Computed values

| crystal | space group | theory | C_P (r²SCAN, T = 300 K) [J/(mol K)] | experiment |
|---|---|---|---|---|
| ThNF | R-3m | r2SCAN, quasi-harmonic to first order, at constant pressure, with the electrons' part, if any | 63.9 | - |
| BaLa4Si3O13 | No. 173 | r2SCAN, quasi-harmonic to first order, at constant pressure, with the electrons' part, if any | 393 | - |
| pyrophanite (MnTiO3) | No. 148 | r2SCAN, quasi-harmonic to first order, at constant pressure, with the electrons' part, if any | 98.0 | heat capacity = 99.85 J/(mol K) (298.15 K, evaluated compilation) |
| Ta3BC2 | No. 63 | r2SCAN, quasi-harmonic to first order, at constant pressure, with the electrons' part, if any | 111.6 | - |
| Ta5Ga2C3 | No. 166 | r2SCAN, quasi-harmonic to first order, at constant pressure, with the electrons' part, if any | 207 | - |
| UCoNi | No. 74 | r2SCAN, quasi-harmonic to first order, at constant pressure, with the electrons' part, if any | 75.6 | - |
| CoTi4S8 | No. 12 | r2SCAN, quasi-harmonic to first order, at constant pressure, with the electrons' part, if any | 298 | - |
| calcite-type CrBO3 | - | r2SCAN, quasi-harmonic to first order, at constant pressure, with the electrons' part, if any | 74.0 | - |
| ScAlCO | P63mc | r2SCAN, quasi-harmonic to first order, at constant pressure, with the electrons' part, if any | 72.0 | - |
| WTc2Si | No. 225 | r2SCAN, quasi-harmonic to first order, at constant pressure, with the electrons' part, if any | 93.2 | - |
| TaNbNi6 | No. 123 | r2SCAN, quasi-harmonic to first order, at constant pressure, with the electrons' part, if any | 191.2 | - |
| CaY2Al6 | No. 141 | r2SCAN, quasi-harmonic to first order, at constant pressure, with the electrons' part, if any | 212.4 | - |
| Hf2Se | P63/mmc | r2SCAN, quasi-harmonic to first order, at constant pressure, with the electrons' part, if any | 73.2 | - |
| Zr13Hg6N8 | No. 164 | r2SCAN, quasi-harmonic to first order, at constant pressure, with the electrons' part, if any | 608 | - |
| ZnPtO2 | P42/mmc | r2SCAN, quasi-harmonic to first order, at constant pressure, with the electrons' part, if any | 78.0 | - |
| Sc2Hf2N3 | No. 12 | r2SCAN, quasi-harmonic to first order, at constant pressure, with the electrons' part, if any | 141.4 | - |